Calculated properties

[PET-OMAD-S (machine-learned potential)] In2AsP in Imm2: B_0 = 69 GPa
[r²SCAN+rVV10] C9H10BrNO4S in P-1, no. 2: B_0 = 12 GPa
[PET-OMat-S (machine-learned potential)] LaRuIrGa2 in I-4m2: B_0 = 114 GPa
[GGA-PBEsol] KNaS in P6_3/mmc, no. 194: B_0 = 22 GPa
[r²SCAN] Co2MnSi in P4/mmm, no. 123: B_0 = 232 GPa
[r²SCAN] MgHfNiZn in F-43m: B_0 = 116 GPa
[r²SCAN] V6W5Al in Immm: B_0 = 239 GPa
[r²SCAN] Ba3Lu2O5Te in P4/mmm, no. 123: B_0 = 76 GPa
[GGA-PBEsol] Ti8CuRuRh2 in I4/mmm, no. 139: B_0 = 168 GPa
[GGA-PBEsol] BaPtTe in Cmcm, no. 63: B_0 = 65 GPa
[r²SCAN+U] Mg7Fe22O40 in Cm, no. 8: B_0 = 165 GPa
[r²SCAN+U] CrNbO4 in C2/m: B_0 = 179 GPa [measured: CrNbO4 (alloy, P42/mnm): bulk modulus = 180 GPa]
[r²SCAN] Na2LiMgB6C6 in Cm: B_0 = 130 GPa
[SevenNet-0 (machine-learned potential)] Y8ON in P-1, 2 + 2 superlattice: B_0 = 41 GPa
[r²SCAN] Fe2Rh4Ir3 in C2/m: B_0 = 277 GPa
[RPBE] K2Cd(CN)4 in Fd-3m: B_0 = 12 GPa